orthorhombic La3MoO7 in Cmcm
functional: r²SCAN+U
energy above hull: 19 meV/atom
density: 6.26 g/cm³

Rb2TeF7 in C2/c
functional: DFT (r2SCAN)
energy above hull: 43 meV/atom
cohesive energy: 3.50 eV/atom
density: 4.18 g/cm³
formation energy with spin-orbit coupling: -2.496 eV/atom

In4SnSe7 in Pc
functional: r²SCAN+rVV10
energy above hull: 22 meV/atom
cohesive energy: 3.37 eV/atom
density: 5.05 g/cm³
formation energy with spin-orbit coupling: -0.617 eV/atom

monoclinic CuSbS2 in Cc
functional: DFT (r2SCAN)
energy above hull: 35 meV/atom
cohesive energy: 3.38 eV/atom
density: 4.80 g/cm³
formation energy with spin-orbit coupling: -0.285 eV/atom
measured: CuSbS2 (Pnma): formation enthalpy = -127 kJ/mol (at 298 K, by electromotive force measurements); CuSbS2 (chalcostibite, Pnma): density = 4.95 g/cm³

tetragonal Sr2GaNbO6 in I4/m
functional: DFT (r2SCAN)
energy above hull: 0.0 meV/atom
cohesive energy: 5.97 eV/atom
density: 5.87 g/cm³

orthorhombic ZnSnP14 in Pnma
functional: DFT (r2SCAN)
energy above hull: 0.0 meV/atom
cohesive energy: 3.35 eV/atom
density: 3.02 g/cm³
formation energy with spin-orbit coupling: -0.088 eV/atom

monoclinic Na2SnO3 in C2/m
functional: DFT (r2SCAN)
energy above hull: 0.0 meV/atom
cohesive energy: 4.25 eV/atom
density: 4.90 g/cm³
formation energy with spin-orbit coupling: -1.921 eV/atom
measured: Na2SnO3 (phase not stated): formation enthalpy = -276 kcal/mol (298 K)

trigonal CsCaTmBr6 in P312
functional: r²SCAN+rVV10
remark: 4f levels left out
energy above hull: 31 meV/atom
density: 3.78 g/cm³

Tl5LaS4 in C2/m
functional: r²SCAN+rVV10
energy above hull: 17 meV/atom
cohesive energy: 3.76 eV/atom
density: 7.30 g/cm³
formation energy with spin-orbit coupling: -0.873 eV/atom

orthorhombic FrRuS2 in Immm
functional: r²SCAN+rVV10
energy above hull: 69 meV/atom
density: 5.53 g/cm³
formation energy with spin-orbit coupling: -0.794 eV/atom

monoclinic Li4NiCo3(PO4)4 in Pm
functional: r²SCAN+U
energy above hull: 0.0 meV/atom
density: 3.79 g/cm³

Sr2NdPaS6 in P21/c
functional: r²SCAN+rVV10
remark: 4f levels left out
energy above hull: 0.0 meV/atom
density: 4.62 g/cm³
formation energy with spin-orbit coupling: -2.218 eV/atom

Rb2NbSCl5 in I4mm
functional: r²SCAN+rVV10
energy above hull: 0.0 meV/atom
cohesive energy: 3.89 eV/atom
density: 3.20 g/cm³

Tl4Np3PuTe8 in R-3m
functional: r²SCAN+rVV10
energy above hull: 0.0 meV/atom
cohesive energy: 4.02 eV/atom
density: 8.11 g/cm³
formation energy with spin-orbit coupling: -0.942 eV/atom

monoclinic Ba(O2)F in Cm
functional: DFT (r2SCAN)
energy above hull: 95 meV/atom
cohesive energy: 4.41 eV/atom
density: 4.66 g/cm³

triclinic C10H14B2Cl4CuN2O4 in P-1
functional: r²SCAN+rVV10
energy above hull: 187 meV/atom
cohesive energy: 4.71 eV/atom
density: 1.93 g/cm³

La5Y11O24 in P1
functional: DFT (r2SCAN)
energy above hull: 24 meV/atom
cohesive energy: 7.12 eV/atom
density: 5.34 g/cm³

tetragonal KCuO in I4/mmm
functional: DFT (r2SCAN)
energy above hull: 0.0 meV/atom
cohesive energy: 3.62 eV/atom
density: 3.36 g/cm³
measured: KCuO (KAgO type, I-4m2): density = 3.32 g/cm³ (X-ray density)

rhombohedral TlZn2PuCl8 in R-3
functional: r²SCAN+U
energy above hull: 50 meV/atom
density: 4.32 g/cm³

hexagonal VS in P63/mmc
functional: DFT (r2SCAN)
energy above hull: 0.0 meV/atom
cohesive energy: 5.13 eV/atom
density: 4.40 g/cm³
measured: density = 4.89 g/cm³ (hexagonal, theoretical density)

tetragonal FrLiSe in P4/nmm
functional: r²SCAN+rVV10
energy above hull: 0.0 meV/atom
density: 5.78 g/cm³
formation energy with spin-orbit coupling: -1.360 eV/atom

triclinic CuAm2(SO4)2(TeO3)2 in P-1
functional: DFT (r2SCAN)
energy above hull: 0.0 meV/atom
cohesive energy: 4.62 eV/atom
density: 6.15 g/cm³
formation energy with spin-orbit coupling: -1.829 eV/atom

orthorhombic Mg6Ge2Si in Immm
functional: DFT (r2SCAN)
energy above hull: 0.0 meV/atom
cohesive energy: 2.82 eV/atom
density: 2.75 g/cm³

tetragonal TmAgTe2
functional: r²SCAN+rVV10
remark: 4f levels left out
energy above hull: 0.0 meV/atom
density: 7.80 g/cm³
formation energy with spin-orbit coupling: -1.038 eV/atom
measured: density = 7.78 g/cm³ (tetragonal, AgGdTe2 type, X-ray)